DFT results

When Mo5Nb6Ti (Cmmm, No. 65) is calculated with DFT-r2SCAN, the average volume per atom is 17 A^3/atom.
We ran rev-vdW-DF2 on AgGa2Zr (P4/mmm, No. 123) (at 1.5 GPa) and found that its average volume per atom is 17 A^3/atom.
We ran DFT-HSE06 on Cs6OSTe (P3m1, No. 156) and found that its computed bandgap energy is 2.7 eV.
We ran DFT-r2SCAN on Ac4LiO8Pt (Cmmm, No. 65) and found that its formation energy is -3.0 eV/atom.
When AlSe3Ti (P2_1/m, No. 11) is calculated with r2SCAN+rVV10, the computed bandgap energy is 0.0 eV.
We ran DFT-r2SCAN on CaIrAl4Si2 (P4/mmm) and found that its shear modulus is 58.9 GPa, its modulus of elasticity is 148 GPa, its negative ratio of transverse to axial strain is 0.26, its crystal density is 4.59 g/cm3, its bulk modulus B is 102 GPa and its universal elastic anisotropy (AU) is 0.03.
We ran r2SCAN+rVV10 on CaP4Sr2Zn2 (C2/m, No. 12) (remark: doubtful: it includes the strain energy of another functional's geometry) and found that its alloy formation enthalpy from the C2/m parent compounds Sr3Zn2P4 and Ca3Zn2P4 is -11.40 meV atom⁻¹.
When IrMnVZn (F-43m, No. 216) is calculated with DFT-r2SCAN, the Fermi-level DOS including spin-orbit effects is 0.70 per eV per atom and the cohesive energy with SOC is 4.26 eV/atom.
When BiCrBPTe6 (P21) is calculated with r2SCAN+rVV10 (remark: the magnetic order is undecided), the largest atom-resolved magnetic moment is 3.29 μB, the magnetisation μ0M is 0.13 T, the unsigned degree of spin polarisation at EF is 18 % and the magnetic energy difference ΔE = E_other − EFM (lowest-energy other order) is 0.0 meV per magnetic atom.
We ran r2SCAN+rVV10 on Mn replacing Pd in CsCl-type InPd (1 out of 16) and found that its substitution energy E_sub is 1.4 eV.
We ran DFT-r2SCAN on BaCdIO6 (P312, No. 149) and found that its Fermi-level DOS including spin-orbit effects is 0.63 per eV per atom.
When Bi3O7Ta (P-1, No. 2) is calculated with DFT-r2SCAN, the computed bandgap energy is 3.0 eV.
We ran DFT-r2SCAN on AlO4SiTl (P2_1/c, No. 14) and found that its crystal density is 5.10 g/cm3, its formation energy ΔEcp relative to the most competing phases is -36 meV atom⁻¹ and its cohesion energy is 5.80 eV/atom.
We ran r2SCAN + spin-orbit coupling on C22H20N2O3 (P1) and found that its valence-band spin splitting Δv is 0.00 meV and its spin-orbit-induced spin splitting in the conduction band is 0.00 meV.
We ran r2SCAN+rVV10 on Cd3STe2 (P3m1, No. 156) and found that its specific isochoric heat capacity cv at T = 298 K is 0.231 J/g·K.
We ran DFT-HSE06 on Ba2PtS6U (I4/m, No. 87) and found that its computed smallest direct gap is 1.91 eV, its computed electronic band gap Eg with SOC included is 1.56 eV and its computed minimum vertical band gap in the presence of SOC is 1.70 eV.
We ran r2SCAN+rVV10 on anti-Th3P4-type Sb3Y4 (100) (outermost layer Sb, subsurface 2 Y) and found that its vacuum work function is 3.8 eV.
When AsGaSe2Y4 (P2/m, No. 10) is calculated with DFT-r2SCAN, the unscreened intraband plasma energy is 2.38 eV, the unscreened plasma energy (minimum over polarisation directions) is 2.20 eV, the position of the lowest plasmon resonance is 15.85 eV, the αs (opaque sample) is 60 %, the luminous transmittance of a 10 nm thick film is 48 % and the hyperbolic window width is 0.00 eV.
We ran DFT-r2SCAN on the copper 2p core state in Cu7Mn (Fm-3m, No. 225) (reference: copper, in space group 225) and found that its Fermi-level-referenced binding energy (BE) is 932.93 eV, its BE shift is 0.23 eV, its initial-state contribution to the binding energy shift is 0.21 eV and its final-state part of the XPS binding energy shift is 0.02 eV.
We ran PBEsol + spin-orbit coupling on Ir7Sc4Si6 (Im-3m, No. 229) and found that its high-energy cut-off of the phonon spectrum is 51 meV.
We ran HSE06 + spin-orbit coupling on p-type conduction in AlO6ScW (P-31c, No. 163) and found that its S at carrier concentration 1e+18 cm⁻³ and T = 300 K is 726 μV K⁻¹, its S at carrier concentration 1e+19 cm⁻³ and T = 300 K is 528 μV K⁻¹, its S at carrier concentration 1e+20 cm⁻³ and T = 300 K is 330 μV K⁻¹ and its S at carrier concentration 1e+21 cm⁻³ and T = 300 K is 145 μV K⁻¹.
We ran DFT-HSE06 on a Pt interstitial in melt-quenched amorphous La2O3 (remark: this method failed its lab check; a learned potential made the glass) and found that its SD of the (+2/0) level above EV over sites is 0.17 eV.
When antisite Bi on the In sublattice in BiInS3 (Pnma, No. 62) is calculated with DFT-HSE06 (remark: further charges may be stable), the transition level ε(2+/+) measured from the VBM is 0.29 eV, the transition level ε(2+/+) measured down from the CBM is 1.89 eV, the transition level ε(+/0) measured from the VBM is 0.54 eV and the transition level ε(+/0) measured down from the CBM is 1.64 eV.
As measured, TiTe2 (P-3m1) has a resistivity of 439 μΩ cm (single crystal, 295 K). When 1T-titanium(IV) telluride is calculated with DFT-r2SCAN, the electrical resistivity at 300 K is 88 μΩ-cm.
When CaAu2O4 (I41/a) is calculated with HSE06 with spin-orbit coupling where it matters, averaged at 300 K, over all directions, the avg. mh* at the HSE06 level is 1.89 m_0.
We ran r2SCAN+U+rVV10 on NaMnBr2Cl (Cmcm) and found that its hole eff. mass (a direction) is 0.60 m_0.
When Tl2MnSnTe4 (I-42m) is calculated with r2SCAN+rVV10 (remark: without LO-TO splitting), the top zone-centre optical mode is 203 cm-1.
When Al2LuSi2 (P-3m1, No. 164) (-1.6% (0001) biaxial strain) is calculated with DFT-HSE06, the computed bandgap energy is 0.0 eV.
When Br4Cs2I2Mn (I4/mmm, No. 139) is calculated with r2SCAN + spin-orbit coupling, the orbital magnetic moment of manganese with spins along c is 0.030 μB and the Br orbital moment for magnetization along the a axis is 0.007 μB.
When BeO2V (P3m1, No. 156) is calculated with r2SCAN+U, the compression modulus is 171 GPa.
When YMg4Pd2 (P42/mnm) is calculated with DFT-r2SCAN, the absorption cross section per unit volume of a small sphere in water from 400 to 700 nm is 27 μm²/μm³ and the absorption cross section per unit volume of a small sphere in water from 700 to 1350 nm is 3.9 μm²/μm³.
When SrAg2Al2 (P4/nmm) is calculated with DFT-r2SCAN, the minimum Ag–Al interatomic distance is 2.62 Å and the minimum Sr–Ag interatomic distance is 3.42 Å.